Q: What does r2SCAN+rVV10 give for downeyite (SeO2)?
A: The computed least direct gap is 4.27 eV.

Q: What does PBEsol with the coupling to phonons give for BaRhSb2 (Cmcm)?
A: The Sommerfeld coefficient γ is 6.27 mJ/(mol K²).

Q: What does HSE06 give for HgIn2Te4 (C2/m)?
A: The computed least direct gap is 1.57 eV.
Experiment gives HgIn2Te4 (phase not stated) a smallest direct gap of 0.94 eV.

Q: What does HSE06 give for Sn6S5Se (Amm2) (at 0.5 GPa)?
A: The computed band gap is 0.33 eV.

Q: What does r2SCAN+rVV10 give for TlInCl2 (Fm-3m)?
A: The magnetic moment is 0.00 μB/atom.

Task: estimate the GGA-PBEsol result for CdZn2O3 (I-4m2).
Answer: lattice constant a 3.317 Å, lattice constant c 14.37 Å, density 6.117 g/cm³ and mean distance to the nearest neighbour 2.015 Å

Task: estimate the the Bethe-Salpeter equation (on r2SCAN's bands) result for YOS (P-3m1).
Answer: binding energy of the lowest singlet exciton by the Bethe-Salpeter equation 0.375 eV and height of the lowest singlet exciton above the lowest triplet 374.3 meV

Q: What does PBEsol+DMFT at 600 K, paramagnetic give for rock-salt NiO (double counting: following, kelvin: 600)?
A: The paramagnet's gap by DMFT is 4.3 eV, the paramagnet's largest lasting local moment along one axis by DMFT is 1.9 μB and the largest instantaneous local moment along one axis by DMFT is 1.91 μB.
Measurements on NiO (rocksalt, Fm-3m) find a band gap of 4.2 eV.

Task: estimate the r2SCAN+U result for Ba4Fe3O10 (Cmce).
Answer: formation energy -2.28 eV/atom

Task: estimate the r²SCAN result for Eu2Pt2Cd (Immm).
Answer: shear modulus 29 GPa and Young's modulus 77 GPa

Q: What does r2SCAN+U give for Ca3ZnMnO6 (R-3c)?
A: The density is 4.40 g/cm³ and the energy above competing phases is -4 meV/atom.

Task: estimate the r²SCAN result for fluorite-type PtGa2 (Fm-3m).
Answer: density 10.61 g/cm³, energy above competing phases -44 meV/atom and states at Fermi level 0.36 per eV per atom

Task: estimate the r²SCAN result for Ca2PdTiO6 (P2_1/m).
Answer: computed band gap 0.76 eV

Q: What does PBE+D3 give for rock-salt NaF (remark: doubtful)?
A: The hole mass (harmonic mean over directions) is 2.474 m_e.

Task: estimate the G₀W₀@r2SCAN result for InGaAl2Sb4 (R3m) (start: r²SCAN).
Answer: least direct gap by G0W0 from r2SCAN 0.85 eV and excess of the least direct gap over the band gap by G0W0 from r2SCAN 0.00 eV

Task: estimate the r2SCAN+D4 result for NbBr3 (Pmmn).
Answer: density 4.63 g/cm³ and energy above competing phases 51 meV/atom

Q: What does r2SCAN+rVV10 give for Rh2Se3 (Pbcn)?
A: The formation energy is -0.52 eV/atom.

Task: estimate the a fit to the RPA's screening (on r2SCAN's bands) result for Sn3NBr3 (P-6).
Answer: inverse range of the screening 1.15 Å⁻¹

Q: What does r²SCAN give for HfFe8Al4 (I4/mmm)?
A: The formation energy is -0.17 eV/atom.

Q: What does HSE06 give for PtSi3P2 (P1)?
A: The computed band gap is 1.02 eV.

Q: What does r2SCAN+rVV10 give for Zr(SCN)2S (C2/m)?
A: The density is 2.31 g/cm³, the energy above competing phases is 355 meV/atom and the cohesive energy is 5.40 eV/atom.

Task: estimate the GGA-PBEsol result for Cs2SnBr5Cl (I4mm) (remark: doubtful).
Answer: hole mass (harmonic mean over directions) 1.086 m_e

Task: estimate the r²SCAN result for bronze-phase TiO2.
Answer: density 3.72 g/cm³, energy above competing phases -149 meV/atom and cohesive energy 6.78 eV/atom
Experimentally, it has a density of 3.73 g/cm³ (TiO2(B), monoclinic). Experimentally, TiO2 (phase not stated) has a cohesive energy of 6.45 eV per atom (heats of formation).

Q: What does HSE (33% exact exchange) defect energies in mass action give for ZnTe grown at 900 °C and anion share 0.2 with P and S doping concentrations of 10^17 and 10^17.5 cm⁻³ (remark: in holes, at the solubility limit)?
A: The log10 of the doping limit per cm³ is 19.49.

Q: What does r2SCAN+U give for Na3Fe6O10 (Cm)?
A: The density is 4.44 g/cm³, the energy above competing phases is 77 meV/atom and the states at Fermi level is 0.24 per eV per atom.

Task: estimate the r²SCAN result for Na3LiCl4 (Pm-3m) (remark: doubtful: the cell and its end members may not have kept one structure).
Answer: energy of mixing from NaCl and LiCl in the Fm-3m structure 23.04 meV/atom

Task: estimate the LDA result for ScCu2AlO4 (P-3m1).
Answer: static dielectric constant 11.2

Task: estimate the r²SCAN result for Sc2Se3 (Fddd).
Answer: magnetic moment 0.00 μB/atom

Task: estimate the HSE06 result for SrGaI5 (I-4).
Answer: formation energy -1.12 eV/atom

Task: estimate the revPBE result for a neutral N vacancy (next to 2 Al and 4 Sc) in Sc6InAlN8 (Pmmm) (32-atom cell, from the pure elements) (remark: doubtful: it includes the strain energy of another functional's geometry).
Answer: formation energy 3.42 eV

Task: estimate the a calculation of Ce³⁺'s light (PBEsol ΔSCF and a learned potential's force constants) result for Lu4B2O9 (P21/c).
Answer: width of each of Ce³⁺'s two emission bands at 300 K 192 meV

Q: What does r2SCAN+rVV10 give for CsCuZrS3 (Cmcm)?
A: The magnetic moment is 0.00 μB/atom.